crystal	space group	case	theory	remark	cell volume per atom [Å³ per atom]	experiment
Ca3WO6	C2/m	-3% uniaxial strain along [100]	PET-MAD-S 1.6+D3(BJ) (machine-learned potential)	-	12.7	unstrained Ca3WO6 (P21/c): volume = 12.91 Å³/atom (diffraction)
MgFeGaO4	P4122	-	r2SCAN+U	-	10.3	-
monoclinic Rb₃KIn₂Br₆	C2/m, No. 12	-	r2SCAN+rVV10	-	37.7	-
In2GaAl2Sb5	I-4m2	-	optB88-vdW	-	33.0	-
tetragonal Ca₂AgIn	P4/mmm, No. 123	-	PET-OMat-S (machine-learned potential)	-	27.4	-
rhombohedral HgGaSbTe	R3m, No. 160	-	PBEsol	doubtful: it relaxed to a cell whose proportions differ from the given one's by over 8%	31.3	-
triclinic Sr₁₆AcBi₈Sc₇O₄₈	P1̄, No. 2	-	r2SCAN	-	14.2	-
tetragonal CaSnSe₂	P4/nmm, No. 129	-	r2SCAN+rVV10	-	26.5	-